Computed values

Nd3B2N4 in #71; PBEsol, quasi-harmonic to first order, at constant pressure, with the electrons' part, if any; molar heat capacity Cp at 300 K using the PBEsol functional: 162.9 J/(mol K)
stishovite (SiO2) in P42/mnm; PET-OMAD-S (machine-learned potential); mean linear expansion coefficient α at 300 K: 4.555 ppm/°C; thermodynamic Grüneisen parameter γth at 300 K: 1.258; heat capacity Cp at 300 K: 42.81 J/(mol K); 298.15 K entropy: 25.296 J/(mol K); vs lab value: linear thermal expansion coefficient 8 10⁻⁶/K (stishovite, along a, 291 to 773 K), Grüneisen parameter 1.2 (stishovite), heat capacity 42.99 J/(mol K) (298.15 K, evaluated compilation), standard entropy 24 J/(mol K) (polycrystal, 298.15 K, thermal relaxation calorimetry)
LaTc2P2 in #139; PBEsol, quasi-harmonic to first order, at constant pressure; molar heat capacity Cp at 300 K using the PBEsol functional: 114.5 J/(mol K)
filled skutterudite CaOs4Sb12; PBEsol, quasi-harmonic to first order, at constant pressure, with the electrons' part, if any; molar heat capacity Cp at 300 K using the PBEsol functional: 425 J/(mol K)
TaV in Pm-3m; DFT (PBEsol); mean linear expansion coefficient α at 300 K: 7.349 ppm/°C; thermodynamic Grüneisen parameter γth at 300 K: 1.653; heat capacity Cp at 300 K: 50.18 J/(mol K); 298.15 K entropy: 71.44 J/(mol K)
LuFe2B6 in #71; r2SCAN, quasi-harmonic to first order, at constant pressure, with the electrons' part, if any; Cp(300 K) from r2SCAN: 149.4 J/(mol K)
ScNi2Si2 in #69; PET-OMAD-S (machine-learned potential); mean linear expansion coefficient α at 300 K: 10.51 ppm/°C; thermodynamic Grüneisen parameter γth at 300 K: 1.718; heat capacity Cp at 300 K: 110.80 J/(mol K); 298.15 K entropy: 122.95 J/(mol K)
lithium nitrate (LiNO3) in #167; PET-OMAD-S (machine-learned potential); lowest zone-center optical phonon frequency (negative if imaginary): 132.8 cm⁻¹; mean linear expansion coefficient α at 300 K: 36.84 ppm/°C; CTE perpendicular to c at 300 K: 31.59 ppm/°C; c-axis coefficient of thermal expansion (CTE) at 300 K: 47.35 ppm/°C; thermodynamic Grüneisen parameter γth at 300 K: 1.676; heat capacity Cp at 300 K: 83.55 J/(mol K); vs lab value: heat capacity 83.3 J/(mol K) (298 K)
Ti4Sb2N in #139, double counting: fixed, kelvin: 600; PBEsol+DMFT at 600 K with a fixed double counting; share of the density of states projected onto magnetic ions at the poorer gap edge in dynamical mean-field theory (0 if there is no gap or a wide band sets it): 0.0 %; electronic heat capacity coefficient by DMFT: 33.6 mJ/(mol K²)
rocksalt potassium chloride (KCl); DFT (PBEsol); mean linear expansion coefficient α at 300 K: 37.35 ppm/°C; thermodynamic Grüneisen parameter γth at 300 K: 1.581; heat capacity Cp at 300 K: 51.12 J/(mol K); 298.15 K entropy: 82.82 J/(mol K); vs lab value: linear thermal expansion coefficient 36 10⁻⁶/K (293 to 333 K), Grüneisen parameter 1.6 (298 K, thermal expansion), heat capacity 51.3 J/(mol K) (298 K), standard entropy 82.59 J/(mol K) (sylvite, 298 K)
YCu26 in Fm-3m; r2SCAN, harmonic, at constant volume; r²SCAN-calculated harmonic lattice heat capacity Cv at 298 K: 637 J/(mol K)
RbNbCl6 in R-3, element: Rb; r2SCAN+rVV10, harmonic; band-edge frequency ratio f_upper/f_lower of the first phononic bandgap calculated with r2SCAN (1 if no gap exists): 1.31; r2SCAN ZPE: 30.0 meV/atom; r2SCAN phonon entropy Sph(298 K): 307.2 J/(mol K); r²SCAN-calculated harmonic lattice heat capacity Cv at 298 K: 186.4 J/(mol K); average vibrational frequency of Rb (r2SCAN): 56 cm⁻¹; single-axis r.m.s. atomic displacement √⟨u²⟩ of Rb at T = 298 K (r2SCAN meta-GGA): 0.196 Å
ordered Cd0.5Zn0.5S in #156; PET-OMAD-S (machine-learned potential); 298.15 K entropy: 66.56 J/(mol K)
Y2ScAlN4 in #166; PET-OMAD-S (machine-learned potential); 298.15 K entropy: 146.00 J/(mol K)
chalcopyrite CuBS2; PBEsol, quasi-harmonic to first order, at constant pressure, with the electrons' part, if any; molar heat capacity Cp at 300 K using the PBEsol functional: 78.4 J/(mol K)
RbK2LiS2O8 in P-3m1, element: Li; a learned potential, harmonic, at constant volume, on a structure that the potential relaxed and DFT didn't; harmonic heat capacity at 298 K by a learned potential: 248 J/(mol K)